Q: What does DFT-r2SCAN give for U₂ScNa₃S₆ (C2/m, monoclinic)?
A: The magnetisation μ0M is 0.26 T and the Fermi-level spin polarization is 100 %.

Task: estimate the DFT-r2SCAN result for HfTi (Cmcm).
Answer: magnetisation μ0M 0.048 T and Fermi-level spin polarization -9 %

Task: estimate the DFT-r2SCAN result for MgZrCo4 (F-43m).
Answer: magnetisation μ0M 0.76 T and Fermi-level spin polarization -56 %

Q: What does DFT-r2SCAN give for Cd₂RbCs₃F₉ (P3̄m1, trigonal)?
A: The magnetisation μ0M is 0.039 T and the Fermi-level spin polarization is -100 %.

Task: estimate the r2SCAN+U result for MnAg₂F₆ (P3̄, trigonal).
Answer: magnetisation μ0M 0.30 T

Q: What does DFT-r2SCAN give for mooihoekite (Fe₉Cu₉S₁₆)?
A: The magnetisation μ0M is 0.062 T and the Fermi-level spin polarization is 46 %.

Task: estimate the r2SCAN+U result for VYSbO₆ (Cc, monoclinic).
Answer: magnetisation μ0M 0.10 T

Q: What does r2SCAN+U give for Fe₄NiMgO₈ (C2/m, monoclinic)?
A: The magnetisation μ0M is 0.16 T.
In the lab, Fe4NiMgO8 (alloy, Fd-3m) shows a saturation moment per atom of 0.2132 μB (nanostructure, 5 K, SQUID saturation magnetization).

Task: estimate the r2SCAN+U+rVV10 result for Cr₂KCs₃Br₉ (P3̄m1, trigonal).
Answer: magnetisation μ0M 0.17 T

Q: What does DFT-r2SCAN give for Ca₃Sr₁₂Ba (P4/mmm, tetragonal)?
A: The magnetisation μ0M is 0.036 T and the Fermi-level spin polarization is -22 %.

Q: What does r2SCAN+U give for Fe₃Ge₂O₈ (P2₁/c, monoclinic)?
A: The magnetisation μ0M is 0.32 T.

Q: What does r2SCAN+U give for V₄BaO₈ (C2/m, monoclinic)?
A: The magnetisation μ0M is 0.37 T.

Task: estimate the r2SCAN+U result for Cr₂GaScO₆ (R3, rhombohedral).
Answer: magnetisation μ0M 0.69 T

Q: What does DFT-r2SCAN give for Al₁₀Mn (Fd3̄m, cubic)?
A: The magnetisation μ0M is 0.13 T and the Fermi-level spin polarization is -9 %.

Task: estimate the DFT-r2SCAN result for RhCe₂Si₃ (P6/mmm, hexagonal).
Answer: magnetisation μ0M 0.16 T

Task: estimate the DFT-r2SCAN result for Pd₉TaZr₂ (P4/mmm, tetragonal).
Answer: magnetisation μ0M 0.041 T and Fermi-level spin polarization 30 %